{"formula": "KN3", "sg": "R-3m", "xc": "r²SCAN", "calculated lowest direct band-gap energy E_dir [eV]": 4.978}
{"formula": "As4 Ge1 S8", "sg": "F-43m", "case": "pressure: 1.5 GPa", "xc": "DFT-LDA", "calculated lowest direct band-gap energy E_dir [eV]": 1.242}
{"formula": "chalcopyrite CdSnP2", "xc": "HSE", "calculated lowest direct band-gap energy E_dir [eV]": 1.183, "measured": "band gap = 1.17 eV (chalcopyrite, direct, lowest interband transition A)"}
{"formula": "Ag1 Ba1 Bi1 Sr1", "sg": "F-43m", "case": "(1 1 0) face, slab thickness = 8.6 Å", "xc": "r²SCAN", "remark": "doubtful", "calculated lowest direct band-gap energy E_dir [eV]": 0.330}
{"formula": "Br1 C1 I1 N2 Sr2", "sg": "Cm", "xc": "r²SCAN", "calculated lowest direct band-gap energy E_dir [eV]": 4.875}
{"formula": "Be1 Cu1 Ga1 S3", "sg": "Cc", "case": "lattice parameters set to BeCuGaSe3 values", "xc": "r²SCAN", "calculated lowest direct band-gap energy E_dir [eV]": 1.128}
{"formula": "Li2 N1 O4 Tl1", "sg": "I-42m", "xc": "TPSSh", "calculated lowest direct band-gap energy E_dir [eV]": 3.898}
{"formula": "PbCdSe2", "sg": "R-3m", "case": "+2% uniaxial strain along [0001]", "xc": "HSE", "calculated lowest direct band-gap energy E_dir [eV]": 1.387}
{"formula": "stannite-type Cu2CdSiTe4", "xc": "Hartree-Fock", "calculated lowest direct band-gap energy E_dir [eV]": 6.998}
{"formula": "Sr3Sc2O6", "sg": "I4/mmm", "case": "-1.2% biaxial strain in the (001) plane", "xc": "r²SCAN+rVV10", "calculated lowest direct band-gap energy E_dir [eV]": 2.920}
{"formula": "Au1 I4 O12 Rb1", "sg": "C2", "xc": "r²SCAN", "calculated lowest direct band-gap energy E_dir [eV]": 2.636, "measured": "band gap = 2.5 eV"}
{"formula": "Ge5 S1 Se3 Te1", "sg": "R3m", "case": "pressure: 2 GPa", "xc": "GAM", "calculated lowest direct band-gap energy E_dir [eV]": 0.277}